Simulation summary

Ti2CrIr2AgAl2 (space group P-4m2) by r2SCAN + spin-orbit coupling => m_orb(Ag) for M ∥ c 0.002 μB
Pt₂PdSi (space group Cmcm) by r2SCAN => modulus of rigidity 41 GPa, Young's modulus 116 GPa
Ba₃SrSn₄O₁₂ (space group Pmmm) by r2SCAN => wavenumber ν̃ of the most intense IR line 247 1/cm, integrated intensity of the strongest infrared absorption band 2459 km/mol, summed IR intensity ΣI_IR 15873 km/mol, highest longitudinal-optic (LO) polar mode frequency 755 1/cm
NaFe2Mo3O12 (space group P-1) by r2SCAN+U => volume per atom 14.5 Å³/atom [observed: volume 14.33 Å³/atom (293 K, diffraction)]
fluorite-type LaH2 (space group Fm-3m) by LAK => volume per atom 15.8 Å³/atom [observed: volume 15.09 Å³/atom (diffraction)]
Pm-3m LaMg(100) on I-42d AgAlSe2(101) by r2SCAN+rVV10 => shortest distance across the interface 2.62 angstrom, interfacial dipole -1.81 eV
hexagonal BN(0001)/InGaAs₂(100) [zincblende (110)] stack by r2SCAN+rVV10 with HSE06 band edges => band offset VBM(BN) − VBM(InGaAs₂) -1.73 eV, band offset CBM(BN) − CBM(InGaAs₂) 3.23 eV
Nb₂O₅-TiO₂-Ta₂O₅ glass (molar ratio 25.9:51.9:22.2) by r2SCAN+rVV10 (remark: a learned potential made the glass) => dielectric constant (electronic part) 4.84, εs 25.2
Zr5ZnGe3 (space group P63/mcm) by r2SCAN => average QTAIM charge of Zr 1.19 e, average QTAIM charge of Zn -0.93 e, average QTAIM charge of Ge -1.68 e
Y₂Ru₃Ir (space group P6₃/mmc) by r2SCAN => average volume of yttrium atoms by Bader partitioning 14.1 Å³, average volume of ruthenium atoms by Bader partitioning 18.6 Å³, average volume of iridium atoms by Bader partitioning 21.9 Å³
C₁₆H₂₈Mg₃N₂O₂₄ (space group P1̄) by r2SCAN+rVV10 => elastic stiffness C24 -3.6 GPa, elastic stiffness C25 2.1 GPa, elastic stiffness C26 22.9 GPa, elastic stiffness C34 -0.4 GPa, elastic stiffness C35 1.9 GPa, elastic stiffness C36 -1.2 GPa
ScAgGe (space group P6̄2m) by r2SCAN => elastic stiffness C11 180 GPa, elastic stiffness C12 59.3 GPa, elastic stiffness C13 69.5 GPa, elastic stiffness C33 167 GPa, elastic stiffness C44 66.3 GPa
(100) CsYMo₂O₈ surface (space group P2/c), a half-occupied layer of Cs termination above O, from the bulk band edges by HSE06 => surface electron affinity 0.96 eV
Na2BePbP2 (space group P3m1) by N12 => bulk modulus B 38 GPa
AlSbO4 (space group Cmmm) by r2SCAN => electronic contribution to the dielectric constant 3.68, ionic dielectric constant ε_ion 6.67, index of refraction 1.92, birefringence δ 0.130, below-gap reflectance 0.099, electronic polarizability volume 6.90 Å³ per formula unit
P4SiSe8 (space group F-43m), on the lattice of V4SiSe8 by HSE06 => computed band gap 0.73 eV
CsAgCdF6 (space group Imma) by r2SCAN => energy above the ground-state hull 72 meV per atom, atomization energy per atom 3.15 eV atom⁻¹, ρ_calc 4.89 g/cm3
SrAuZnSi2 (space group I-4m2) by PBEsol => average DOS within approximately ±0.2 eV of the Fermi level 0.225 states/eV per atom, G_VRH 51.11 GPa, VRH Young's modulus 128.4 GPa, elastic stiffness constant C11 154.3 GPa, elastic stiffness constant C12 34.09 GPa, elastic stiffness constant C13 63.02 GPa
BaAl2 (space group C2/m) by r2SCAN => Fermi-level DOS projected onto Ba 5d orbitals (per eV per Ba atom) 0.60, Fermi-level DOS projected onto Al 3p orbitals (per eV per Al atom) 0.36
CuTePSe (space group R3m) by HSE06 => computed band gap 0.28 eV
VMo5Ge2 (space group P-4m2) by r2SCAN => modulus of rigidity 130 GPa, Young's modulus 330 GPa, ν 0.28, ρ_calc 9.53 g/cm3, hydrostatic bulk modulus 245 GPa, universal anisotropy index A^U 0.12
In₂WO₆ (space group P2₁2₁2₁) by r2SCAN => energy above the ground-state hull 15 meV per atom, atomization energy per atom 5.35 eV atom⁻¹, ρ_calc 7.62 g/cm3, formation energy per atom including spin-orbit coupling -2.035 eV atom⁻¹
HfNi3Ge2 (space group C2/m) by r2SCAN, at 300 K with vibrations => V(300 K) from r2SCAN with phonon contributions 13.82 Å³/atom
SrCu₂O₂ (space group I4₁/amd), [001] axis strained uniaxially by +1% by r2SCAN => volume per atom 14.7 Å³/atom